Computed values

| Formula | Symmetry | System | Functional | Remark | Result | experiment |
|---|---|---|---|---|---|---|
| AuMoZrHf | F-43m, #216 | - | PET-OMat-S (machine-learned potential) | - | lowest zone-center optical phonon frequency (negative if imaginary) 117.7 cm^-1 | - |
| cubic K2Se(111) contacted by tetragonal TiAl3(001), fit 3 | - | - | r2SCAN+rVV10 with HSE06 band edges | this method failed a lab check: a barrier's change between two metals on one substrate | Schottky barrier Φn -0.388 eV; Schottky barrier Φp 3.35 eV | - |
| ZnPd6Nb | P4/mmm, #123 | - | HISS | - | D(E) averaged from about 0.4 eV below to about 0.4 eV above EF 0.212 states/eV per atom | - |
| TiNbP3O12 | R3c, #161 | - | r2SCAN | - | first moment of the normalized titanium partial phonon density of states 328 cm^-1; first moment of the normalized niobium partial phonon density of states 271 cm^-1; first moment of the normalized phosphorus partial phonon density of states 647 cm^-1; first moment of the normalized oxygen partial phonon density of states 506 cm^-1 | - |
| MoGd2O6 | C2/c, #15 | - | r2SCAN | - | principal EFG component Vzz at the Mo site -8.93 ×10²¹ V/m²; asymmetry parameter η of the Mo EFG tensor 0.88; Mo quadrupolar coupling constant CQ (absolute value) 4.75 MHz; highest Mo NQR frequency 1.28 MHz | - |
| orthorhombic Ca2SiO4(010) deposited on orthorhombic MgGeN2(010), fit 2 | - | - | r2SCAN+rVV10 with HSE06 band edges | - | VBO (Ca2SiO4 − MgGeN2) -0.0922 eV; CBO (Ca2SiO4 − MgGeN2) 1.67 eV | - |
| Sc8Si3Te4S | R-3m, #166 | - | r2SCAN | - | unscreened Drude plasma energy 3.09 eV; lowest of the three principal unscreened plasma energies 2.45 eV; lowest plasmon excitation energy 16.62 eV; fraction of incident sunlight absorbed by an opaque specimen 59 %; T_lum (film thickness 10 nm) 39 %; width of the hyperbolic region 0.02 eV | - |
| Zn7La2Ge | P-4m2, #115 | - | r2SCAN | - | real dielectric function ε1(633 nm) -3.4; imaginary part of the relative permittivity at 633 nm 23 | - |
| GaAg2Y3 | P4/mmm, #123 | - | r2SCAN | - | width of the hyperbolic region 0.00 eV; mean imaginary dielectric constant ε₂ due to interband transitions at wavelengths of 800 to 2500 nm 35 | - |
| AgGaTeSe | Cc | at 300 K | r2SCAN+rVV10 | - | lattice contribution to the thermal conductivity parallel to a 0.97 W m⁻¹ K⁻¹; lattice thermal conductivity along [010] 0.90 W m⁻¹ K⁻¹; LTC along the c-axis 0.98 W m⁻¹ K⁻¹ | - |
| CaAg2Na2Cl6 | C2/m, #12 | - | r2SCAN+SOC | - | r2SCAN band gap with spin-orbit coupling 3.62 eV | - |
| Mg2HfCN4 | P-3m1, #164 | - | r2SCAN | - | atomic volume 11 Å³ per atom | - |
| PdNa2Se2 | Cmc2_1, #36 | - | r2SCAN+SOC | The undoped crystal's own electrons and holes change the coefficient by 10 μV/K or more up to 10¹⁹ per cm³ at 900 K, and the second set's often at heavier doping and lower temperature too. Those values, of which some even have their sign reversed, hang on the gap, and on giving electrons and holes the same relaxation time. r2SCAN usually makes a gap too narrow. HSE06 gives these bands a gap of 1.54 eV | undoped electrical conductivity over relaxation time along the a axis at 600 K 0.0045 ×10¹⁸ per Ω m s; undoped electrical conductivity over relaxation time along the a axis at 900 K 0.17 ×10¹⁸ per Ω m s; intrinsic σ/τ along b at 600 K 0.00060 ×10¹⁸ per Ω m s; intrinsic σ/τ along b at 900 K 0.018 ×10¹⁸ per Ω m s; intrinsic electrical conductivity in the c direction divided by the relaxation time at 600 K 0.0013 ×10¹⁸ per Ω m s; intrinsic electrical conductivity in the c direction divided by the relaxation time at 900 K 0.037 ×10¹⁸ per Ω m s | - |
| Ga3LaCaOS6 | P2_1, #4 | - | r2SCAN | signs depend on the cell's orientation | ionic contribution to the clamped EO tensor element r41 -0.38 pm/V; ionic contribution to the clamped EO tensor element r63 -0.27 pm/V; ionic contribution to the clamped EO tensor element r52 -0.27 pm/V; ionic contribution to the clamped EO tensor element r32 -0.69 pm/V; ionic contribution to the clamped EO tensor element r22 -0.43 pm/V; ionic contribution to the clamped EO tensor element r12 -0.30 pm/V | - |
| In8P6S3 | Imm2 | (010) surface | r2SCAN+rVV10 | - | E_surf 0.7 J m-2 | - |
| Zn11AuY | C2/m, #12 | - | isotropic Eliashberg theory in r2SCAN | - | isotropic Eliashberg Tc (r2SCAN) 0.4 K | - |
| cubic SnBaO3 | - | - | vdW-DF3-opt2 | - | isotropic shear modulus 96.3 GPa; polycrystalline Young's modulus E 237 GPa; polycrystalline Poisson's ratio ν 0.230; C11 276 GPa; C12 81.4 GPa; C13 81.4 GPa | shear modulus 99.9 GPa (cubic, ceramic, 298 K, about 95% dense), Young's modulus 244 GPa (powder, ultrasonic pulse-echo), Poisson's ratio 0.22 (cubic, ceramic, 298 K, about 95% dense, derived from measured E and G) |
| PdZrSb | Pnma, #62 | (001) face, film thickness 15.8 Å | LDA | doubtful: it includes the strain energy of another functional's geometry | E_surf 1.8 J m-2 | - |
| PdIrRhTa | Pmmm, #47 | - | r2SCAN | - | bulk modulus 286 GPa | - |
| SrThBr6 | Pmma | - | r2SCAN+rVV10 | - | vibrational Helmholtz free energy at 50 K 19 meV/atom; vibrational Helmholtz free energy at 100 K 12 meV/atom; vibrational Helmholtz free energy at 200 K -17 meV/atom; vibrational Helmholtz free energy at 298 K -57 meV/atom; vibrational Helmholtz free energy at 600 K -224 meV/atom; vibrational Helmholtz free energy at 1000 K -506 meV/atom | - |
| ScTi2Se4 | C2/m | - | r2SCAN | - | logarithmic derivative of the magnetic moment with respect to volume 1.15; hydrostatic bulk modulus 65.9 GPa | - |
| AgLa2As2O | C2/m, #12 | - | PBEsol | - | calculated bandgap energy 0.0 eV | - |
| InAu4Sb3O8 | R-3m, #166 | - | SevenNet-0 (machine-learned potential) | - | ΔEf -0.7 eV atom⁻¹ | - |
| Sc5Co4Ag | P4/mmm | - | r2SCAN | - | 3d orbital population per Sc atom (occupied states) 2.0; occupied Sc 3d band centre relative to EF -1.69 eV; 3d orbital population per Co atom (occupied states) 7.9; occupied Co 3d band centre relative to EF -1.73 eV; 4d orbital population per Ag atom (occupied states) 9.8; occupied Ag 4d band centre relative to EF -5.28 eV | - |
| MnH2P2O7 | C2/c, #15 | for T = 300 K | r2SCAN+U | - | lattice contribution to the thermal conductivity parallel to a 3.2 W m⁻¹ K⁻¹; lattice thermal conductivity along [010] 2.7 W m⁻¹ K⁻¹; LTC along the c-axis 2.5 W m⁻¹ K⁻¹ | - |
| GaFe3N | Pm-3m, #221 | - | LDA | - | D(E) averaged from about 0.2 eV below to about 0.2 eV above EF 1.169 states/eV per atom | - |
| Ag5Sr | P6/mmm, #191 | - | r2SCAN | - | energy below which phonons contribute half of the electrical resistivity at 77 K 7.7 meV | - |
| MnRb2F4 | I4/mmm, #139 | - | r2SCAN+U | - | average spin moment ms per Mn site including the moments it induces 5 μB | - |
| BiRbCl4 | C2/c, #15 | - | r2SCAN+rVV10 | - | principal EFG component Vzz at the Rb site -2.68 ×10²¹ V/m²; asymmetry parameter η of the Rb EFG tensor 0.77; Rb quadrupolar coupling constant CQ (absolute value) 8.67 MHz; highest Rb NQR frequency 4.74 MHz; principal EFG component Vzz at the Bi site 8.12 ×10²¹ V/m²; asymmetry parameter η of the Bi EFG tensor 0.26 | - |
| Zr8Sc | P6/mmm, #191 | - | r2SCAN | - | bulk modulus 93 GPa | - |
| NiTlKCl6 | P-31c, #163 | - | r2SCAN+U+rVV10 | - | ΔEf -1.2 eV atom⁻¹ | - |
| F-43m CuBr(110) on P-4m2 InGaP2(100) [zincblende (110)], fit 3 | - | - | r2SCAN+rVV10 with dielectric-dependent hybrid r2SCAN band edges | this method missed its lab check | VBO (CuBr − InGaP2) -0.03 eV; CBO (CuBr − InGaP2) 0.75 eV | - |